Simulation summary

formula, space group, system, theory, remark, result, expt.
Ti2N, Pmmn, -, PBEsol, -, lowest optical phonon at the zone centre (negative if imaginary) 154.5 cm⁻¹, -
ZnIn₂Te₂S₂, #1, -, r²SCAN+rVV10, -, volume 28.5 Å³/atom, -
hcp Fe, P63/mmc, +1.5% biaxial strain in the (11-20) plane, HSE06, -, calculated band gap 0.00 eV, "unstrained Fe (Im-3m): band gap 0 eV (a metal, no gap)"
C6H4N2O7U, C2, -, r²SCAN + SOC, -, valence spin splitting 53 meV; valence spin splitting coefficient α 0.15 eV Å; conduction spin splitting 15 meV, -
Ba₂CaBi₂, #62, temperature: 300, Boltzmann equation in the hybrid HSE06, -, "mean lattice thermal conductivity at 300 K by the Boltzmann equation in HSE06 0.36 W/(m K); lattice thermal conductivity in its worst direction at 300 K by the Boltzmann equation in HSE06 0.29 W/(m K); ratio of the best direction's lattice thermal conductivity to the worst's at 300 K by the Boltzmann equation in HSE06 1.60; mean width of the phonons, as a share of their frequency, at 300 K by the Boltzmann equation in HSE06 4.40 %; share of the lattice thermal conductivity that is tunnelling between modes at 300 K by the Boltzmann equation in HSE06 32.00 %", -
LaIrPtSi₂, #129, -, r²SCAN, -, elastic constant C33 243.7 GPa; elastic constant C44 95.82 GPa; Poisson's ratio (Hill average) 0.276; longitudinal speed of sound in a polycrystal 5.108 km/s; transverse speed of sound in a polycrystal 2.841 km/s; elastic Debye temperature 360.4 K, -
NbCrP, #62, -, r²SCAN, -, mean Bader charge (Nb) 1.07 e; mean Bader charge (Cr) 0.54 e; mean Bader charge (P) -1.61 e, -
Ba₂Zn₂Ga₃, #12, -, r²SCAN, -, colour CIELAB (L*) 75; colour CIELAB (a*) 2; colour CIELAB (b*) -1; colour CIELAB (C*) 2, -
CdIn₂GeAs₄, #121, "indium on the cadmium site (In_Cd), Δμ at the growth limit of lowest defect ΔHf", r²SCAN+rVV10 with HSE06 band edges, -, formation energy with Fermi level in mid gap -0.01 eV, -
NbWAl₂Rh₂, #44, -, SevenNet-l3i5 (machine-learned potential), -, shear modulus (Hill average) 69.08 GPa; Young's modulus (Hill average) 188.0 GPa; Poisson's ratio (Hill average) 0.360; longitudinal speed of sound in a polycrystal 5.650 km/s; transverse speed of sound in a polycrystal 2.639 km/s; elastic Debye temperature 358.9 K, -
YAlSi, #109, -, HISS, -, density of states within about 0.4 eV of the Fermi level 0.158 states/eV per atom, -
Y₃CuGeS₇, #173, -, r²SCAN, -, bulk over shear modulus 2.03; longitudinal sound speed 5.08 km/s; transverse sound speed 2.77 km/s; mean sound speed 3.09 km/s; Debye temperature 336 K; minimum lattice thermal conductivity 0.79 W/(m K), -
Ba₂CoTaO₆, #71, -, r²SCAN+U, -, "electrons per atom (filled shells, O 2p) 5.1; band centre from the valence band top (filled shells, O 2p) -1.93 eV", -
Ca6Si2SO, C2/m, -, HISS, doubtful: the cell and its end members may not have kept one structure, energy of mixing from Ca3SiO and Ca3SiS in the Imma structure 42.09 meV/atom, -
FeNiPt, Amm2, -, r²SCAN, -, resistivity times mean free path along worst axis 12.9 ×10⁻¹⁶ Ω m²; spin polarisation of current 66 %, -
RbTlMgF4, I4mm, at 300 K, r²SCAN, -, lattice thermal conductivity 1.6 W/(m K); isotopically pure lattice thermal conductivity 1.6 W/(m K); lattice thermal conductivity in 100 nm grains 1.4 W/(m K); lattice thermal diffusivity 0.69 mm²/s; isochoric heat capacity 2.29 MJ/(m³ K); heat capacity weighted anharmonic linewidth percent of frequency 6.1, -